## HfPt3S3Se5 (Pm, No. 6)
HSE06+D3(BJ) results
volume per atom: 20 Å³ per atom

## cesium cerium neptunium selenide (Cs2CeNp2Se6) (C2/m, No. 12)
r²SCAN+rVV10 results
volume per atom: 36 Å³ per atom

## strontium tantalum oxide (SrTa2O6) (Pnma, No. 62)
DFT (r2SCAN) results
volume per atom: 13 Å³ per atom
measured: volume 13.12 Å³/atom (diffraction)

## Cd2STe2Zn (C222, No. 21)
DFT (LDA) results
volume per atom: 25 Å³ per atom

## Cu2IrHg (P4/mmm)
hybrid DFT (HSE06) results
volume per atom: 14 Å³ per atom

## hafnium ruthenium silicide (Hf6RuSi2) (P-62m, No. 189)
DFT (r2SCAN) results
volume per atom: 19 Å³ per atom

## C8H12FeKN8 (C2/c, No. 15)
r²SCAN+rVV10 results
volume per atom: 11 Å³ per atom
measured: volume 11.71 Å³/atom (193 K, diffraction)

## ordered Cd0.5Zn0.5S (Pmn2_1, No. 31)
DFT (r2SCAN) results
volume per atom: 22 Å³ per atom

## iridium sulfide (IrS2) (Pnma, No. 62)
rVV10 results
volume per atom: 18 Å³ per atom
measured: volume 16.54 Å³/atom (diffraction)

## intermetallic Na2SrSn4 (C2/c, No. 15)
DFT (r2SCAN) results
volume per atom: 30 Å³ per atom
measured: volume 30.15 Å³/atom (293 K, diffraction)

## In2MoO5 (I-4)
r²SCAN+U results
volume per atom: 12 Å³ per atom

## CNTi2 (P3m1, No. 156)
hybrid DFT (HSE06) results
volume per atom: 10 Å³ per atom